Calculated properties

rhombohedral Ca3Cu4WO8 in R-3m was studied in HSE06, where its computed band gap equals 2.22 eV.
Within r²SCAN, triclinic TlGaSi3O8 in P-1 is found to have a computed band gap of 4.89 eV.
rhombohedral YBO3 in R-3c was studied in HSE06, where its computed band gap equals 7.04 eV.
Within HSE06, tetragonal KLi2AgI4 in I-42m is found to have a computed band gap of 4.20 eV.
Within DD-RSH-CAM, CaSeF6 in C2/m is found to have a computed band gap of 8.64 eV.
Within PBE0, Tl4Ta2S11 in P-1 (on the r2SCAN+rVV10 structure) is found to have a computed band gap of 2.82 eV.
Within HSE03, monoclinic MgZnCl2 in C2/m is found to have a computed band gap of 1.39 eV.
Within HSE06, monoclinic CeYO2Se in Cm is found to have a computed band gap of 3.03 eV.
The (010) surface of Fe4Co3PtNi2 in Amm2 (5.4 Å film) was studied in HSE06, where its computed band gap equals 0.00 eV.
hexagonal LaGdNi4Ga2 in P-6m2 (external pressure of 4 GPa) was studied in HSE06, where its computed band gap equals 0.00 eV.
tetragonal PbSn4SeTe4 in I4mm (+2% (100) biaxial strain) was studied in N12 (remark: doubtful: the gap is so narrow that the bands may be crossed or inverted), where its computed band gap equals 0.10 eV.
monoclinic Er2Al3Si2 in C2/m was studied in r²SCAN (remark: 4f levels left out), where its computed band gap equals 0.00 eV. As measured, it has a band gap of 0 eV (metallic, no gap).
Within r²SCAN, monoclinic Y6RhP2Se3 in C2/m is found to have a computed band gap of 0.00 eV.
Ba2AgScO4 in P4/mmm was studied in HSE06, where its computed band gap equals 3.21 eV.
Within HSE06, Na3Bi2CrSe6 in C2/m is found to have a computed band gap of 1.44 eV.
Within r²SCAN, monoclinic Nb5VRu4 in C2/m is found to have a computed band gap of 0.00 eV.
Ga4SnS7 in Pc (on the r2SCAN structure) was studied in mTASK, where its computed band gap equals 3.70 eV. When it is measured, the band gap is 3.1 eV.
Within HSE06, Cu2V2O7 in Fdd2 is found to have a computed band gap of 3.57 eV. Experimentally, Cu2V2O7 (Fdd2) has a band gap of 2.13 eV (powder, diffuse reflectance).
orthorhombic Pd6BiSb in Pmma was studied in HSE06, where its computed band gap equals 0.00 eV.
tetragonal Ni4AgSn2Sb in I4/mmm was studied in PBEsol, where its computed band gap equals 0.00 eV.
Within HSE06, AgVO2(IO3)2 in Pccn (on the r2SCAN structure) is found to have a computed band gap of 2.72 eV.
orthorhombic TaCo2B4 in Immm was studied in HSE12, where its computed band gap equals 0.00 eV.
Within HSE06, trigonal RbSrLaBr6 in P-31c is found to have a computed band gap of 5.73 eV.
YCuS2 in P-421m was studied in HSE06, where its computed band gap equals 2.31 eV.
tetragonal PtPdAgSi in P4mm was studied in HSE06, where its computed band gap equals 0.00 eV.
orthorhombic Ag3AsS4 in Pmn21 was studied in HSE06, where its computed band gap equals 1.57 eV.
tetragonal ThNAt in P4/nmm was studied in r2SCAN+rVV10, where its computed band gap equals 2.90 eV.
monoclinic Ba2La2O2S3 in C2/m (fixed Sr2La2O2S3 cell) was studied in HISS, where its computed band gap equals 3.63 eV.
orthorhombic TaIrGe in Pnma was studied in BLYP, where its computed band gap equals 0.00 eV. When TaIrGe (cubic half-Heusler (LiAlSi-type), F-43m) is measured, the band gap is 1.64 eV (ceramic, 300 K, UV-vis diffuse reflectance).
Within HSE06+D3(BJ), rhombohedral Hf2TiSe6 in R-3 (-3% (0001) biaxial strain) is found to have a computed band gap of 0.00 eV.
Within HISS, tetragonal Mg2SnSiAs4 (100) in I-4 (thickness t = 12.0 Å) is found to have a computed band gap of 1.67 eV.
Within HSE06, AlNSeBr3 in P21/c is found to have a computed band gap of 2.65 eV.